Computed values

| formula | space group | case | method | remark | result | experimental value |
|---|---|---|---|---|---|---|
| TaVSi2As2 | P4mm | - | r²SCAN | - | energy above hull 17 meV/atom; cohesive energy 5.11 eV/atom; states at Fermi level 0.22 per eV per atom; unenhanced Sommerfeld coefficient 3.06 mJ/(mol K²); density 7.98 g/cm³; formation energy with spin-orbit coupling -0.492 eV/atom | - |
| AlN | F-43m | - | r²SCAN | - | mean linear thermal expansion coefficient at 300 K 2.943 10⁻⁶/K; mean Grüneisen parameter at 300 K 0.794; heat capacity at constant pressure at 300 K 29.72 J/(mol K); entropy at 298.15 K 19.350 J/(mol K) | AlN (P63mc): linear thermal expansion coefficient = 5.7 10⁻⁶/K (approximate design value), heat capacity = 29.6 J/(mol K) (substrate ceramic, density 3.3 g/cm3), standard entropy = 20.2 J/(mol K) (298.15 K, evaluated compilation) |
| Mn2NiAl3 intermetallic | P-3m1 | double counting: fixed, bands: r2scan, kelvin: 600 | r2SCAN+DMFT at 600 K with a fixed double counting | - | magnetic ions' share of the states at the poorer edge of the gap by DMFT, taken as 0 if there is no gap or a wide band sets it 0.00 %; electronic heat capacity coefficient by DMFT 97.2 mJ/(mol K²) | - |
| Eu3GeO5 | Cmc21 | - | r²SCAN | - | energy above hull 142 meV/atom; cohesive energy 5.46 eV/atom; states at Fermi level 0.07 per eV per atom; unenhanced Sommerfeld coefficient 1.35 mJ/(mol K²); density 7.53 g/cm³ | - |
| K2SiS3 | C2/m | - | r2SCAN+rVV10 | - | isochoric heat capacity (50 K) 47.4 J/(mol K); isochoric heat capacity (100 K) 87.0 J/(mol K); isochoric heat capacity (200 K) 120.0 J/(mol K); isochoric heat capacity (298 K) 133.2 J/(mol K); isochoric heat capacity (600 K) 144.6 J/(mol K); isochoric heat capacity (1000 K) 147.6 J/(mol K) | - |
| Y2AsSe | Pmmn | - | PET-OMAD-S (machine-learned potential) | - | lowest optical phonon at the zone centre (negative if imaginary) 76.75 cm⁻¹; mean linear thermal expansion coefficient at 300 K 11.51 10⁻⁶/K; mean Grüneisen parameter at 300 K 1.643; heat capacity at constant pressure at 300 K 96.80 J/(mol K); entropy at 298.15 K 140.20 J/(mol K) | - |
| GaAsO4 (gallium(III) arsenate) | I4_1md | - | r²SCAN | - | vibrational entropy (50 K) 2.4 J/(mol K); vibrational entropy (100 K) 15.6 J/(mol K); vibrational entropy (200 K) 52.8 J/(mol K); vibrational entropy (298 K) 88.8 J/(mol K); vibrational entropy (600 K) 174.0 J/(mol K); vibrational entropy (1000 K) 245.4 J/(mol K) | - |
| DyNbO4 (dysprosium orthoniobate) | C2/c | - | r²SCAN | - | vibrational entropy (50 K) 7.2 J/(mol K); vibrational entropy (100 K) 29.4 J/(mol K); vibrational entropy (200 K) 78.0 J/(mol K); vibrational entropy (298 K) 118.8 J/(mol K); vibrational entropy (600 K) 207.6 J/(mol K); vibrational entropy (1000 K) 280.2 J/(mol K) | - |
| AlRuGa intermetallic | Pmmm | - | PBEsol+DMFT | - | electronic heat capacity coefficient γ 2.688 mJ/(mol K²) | - |
| Ni2TeSe3 | R-3m | - | PBEsol+DMFT | - | electronic heat capacity coefficient γ 9.210 mJ/(mol K²) | - |
| Sr3V2O6 (strontium vanadium oxide) | I4/mmm | - | PBEsol+DMFT | - | electronic heat capacity coefficient γ 162.5 mJ/(mol K²) | - |
| In2SnTe | I-42d | - | r2SCAN+rVV10 | - | isochoric heat capacity (50 K) 51.2 J/(mol K); isochoric heat capacity (100 K) 79.6 J/(mol K); isochoric heat capacity (200 K) 94.0 J/(mol K); isochoric heat capacity (298 K) 96.8 J/(mol K); isochoric heat capacity (600 K) 99.2 J/(mol K); isochoric heat capacity (1000 K) 99.6 J/(mol K) | - |
| Fe3C-type Pd3Si | - | - | r²SCAN | - | isochoric heat capacity (50 K) 29.6 J/(mol K); isochoric heat capacity (100 K) 61.2 J/(mol K); isochoric heat capacity (200 K) 85.2 J/(mol K); isochoric heat capacity (298 K) 92.4 J/(mol K); isochoric heat capacity (600 K) 98.0 J/(mol K); isochoric heat capacity (1000 K) 99.2 J/(mol K) | - |
| Sr6Ag3Fe5O10Se4 | C222 | - | r²SCAN | - | energy above hull 72 meV/atom; cohesive energy 4.78 eV/atom; states at Fermi level 0.31 per eV per atom; unenhanced Sommerfeld coefficient 20.4 mJ/(mol K²); density 5.94 g/cm³ | - |
| Nb2CSTe | Cm | - | PBEsol+DMFT | - | electronic heat capacity coefficient γ 2.890 mJ/(mol K²) | - |
| CrNi9Sb2 (chromium nickel antimonide) | P4/mmm | - | r²SCAN | - | energy above hull 37 meV/atom; cohesive energy 4.25 eV/atom; states at Fermi level 0.72 per eV per atom; unenhanced Sommerfeld coefficient 20.4 mJ/(mol K²); density 9.45 g/cm³; formation energy with spin-orbit coupling -0.045 eV/atom | - |
| Ba4PdGa intermetallic | C2/c | - | r²SCAN | - | energy above hull 54 meV/atom; cohesive energy 2.86 eV/atom; states at Fermi level 0.55 per eV per atom; unenhanced Sommerfeld coefficient 7.80 mJ/(mol K²); density 4.82 g/cm³ | - |
| BiGaRuO6 (bismuth gallium ruthenium oxide) | P4_2nm | - | r²SCAN | - | vibrational entropy (50 K) 9.0 J/(mol K); vibrational entropy (100 K) 37.8 J/(mol K); vibrational entropy (200 K) 107.1 J/(mol K); vibrational entropy (298 K) 168.3 J/(mol K); vibrational entropy (600 K) 302.4 J/(mol K); vibrational entropy (1000 K) 412.2 J/(mol K) | - |
| Mo2Fe5SiB2 | P4/mbm | - | r²SCAN | - | energy above hull 158 meV/atom; cohesive energy 5.32 eV/atom; states at Fermi level 0.60 per eV per atom; unenhanced Sommerfeld coefficient 14.2 mJ/(mol K²); density 8.35 g/cm³ | - |
| BaZnGe | P63/mmc | - | r²SCAN | - | electrons part of heat capacity 0.3 J/(mol K) | - |
| Y3Mg3RhCuZn | P-6 | - | r²SCAN | - | energy above hull 0.0 meV/atom; cohesive energy 3.55 eV/atom; states at Fermi level 0.82 per eV per atom; unenhanced Sommerfeld coefficient 17.46 mJ/(mol K²); density 4.89 g/cm³ | - |
| La2SnO5 (lanthanum tin oxide) | Pnma | - | r²SCAN | - | isochoric heat capacity (50 K) 33.6 J/(mol K); isochoric heat capacity (100 K) 79.2 J/(mol K); isochoric heat capacity (200 K) 137.6 J/(mol K); isochoric heat capacity (298 K) 164.8 J/(mol K); isochoric heat capacity (600 K) 189.6 J/(mol K); isochoric heat capacity (1000 K) 196.0 J/(mol K) | - |
| Rb2HgZn3F12 (rubidium mercury zinc fluoride) | P2_1/m | - | r²SCAN | - | energy above hull 10 meV/atom; cohesive energy 3.23 eV/atom; states at Fermi level 0.29 per eV per atom; unenhanced Sommerfeld coefficient 12.4 mJ/(mol K²); density 4.89 g/cm³; formation energy with spin-orbit coupling -2.292 eV/atom | - |
| GeS (germanium(II) sulfide) | Amm2 | - | r2SCAN+rVV10 | - | energy above hull 115 meV/atom; cohesive energy 3.75 eV/atom; states at Fermi level 0.05 per eV per atom; unenhanced Sommerfeld coefficient 0.24 mJ/(mol K²); density 4.07 g/cm³ | GeS (Pnma): cohesive energy = 715 kJ/mol (heats of formation); GeS (amorphous): density = 3.31 g/cm³ |
| MnFe2Ni intermetallic | I4/mmm | (001) biaxial strain, ε_∥ = +2%, ε_⊥ = 0 | PBEsol+DMFT | - | electronic heat capacity coefficient γ 77.24 mJ/(mol K²) | - |
| TiPdSi (titanium palladium silicide) | Pnma | - | GGA-PBEsol | - | lowest optical phonon at the zone centre (negative if imaginary) 107.1 cm⁻¹; mean linear thermal expansion coefficient at 300 K 8.108 10⁻⁶/K; mean Grüneisen parameter at 300 K 1.746; heat capacity at constant pressure at 300 K 67.05 J/(mol K); entropy at 298.15 K 75.24 J/(mol K) | - |
| amorphous 67.5SiO2–22.5La2O3–9.9B2O3 (mol%) | - | - | r2SCAN+rVV10 | a learned potential made the glass | vibrational entropy at 300 K 2.13 k_B per atom; zero-point energy 90.7 meV/atom | - |
| NiCu5 intermetallic | Cmmm | - | r²SCAN | - | energy above hull 14 meV/atom; cohesive energy 4.01 eV/atom; states at Fermi level 0.35 per eV per atom; unenhanced Sommerfeld coefficient 4.98 mJ/(mol K²); density 9.28 g/cm³ | - |
| full-Heusler LiRh2Si | - | - | PBEsol+DMFT | - | electronic heat capacity coefficient γ 2.444 mJ/(mol K²) | - |
| V2O (vanadium oxide) | P-3m1 | - | PBEsol+DMFT | - | electronic heat capacity coefficient γ 6.750 mJ/(mol K²) | - |
| Bi2O2(SO4) | C2/c | - | r²SCAN | - | vibrational entropy (50 K) 26.1 J/(mol K); vibrational entropy (100 K) 72.9 J/(mol K); vibrational entropy (200 K) 151.2 J/(mol K); vibrational entropy (298 K) 211.5 J/(mol K); vibrational entropy (600 K) 341.1 J/(mol K); vibrational entropy (1000 K) 448.2 J/(mol K) | - |
| CaCu3Ti4O12 | Im-3 | element: Cu | harmonic phonons (r2SCAN+U, with PBEsol+U's Born charges) | - | ratio of the lowest phonon gap's upper edge to its lower (1 if there is no gap) by r2SCAN+U 1.17; zero-point energy by r2SCAN+U 66.9 meV per atom; vibrational entropy at 298 K by r2SCAN+U 354 J/(mol K); harmonic heat capacity at 298 K by r2SCAN+U 382 J/(mol K); mean frequency of Cu's vibrations by r2SCAN+U 207 cm⁻¹; mean force constant of Cu by r2SCAN+U 203 N/m | standard entropy = 368.4 J/(mol K) (polycrystal, 298.15 K, low-temperature adiabatic and relaxation calorimetry) |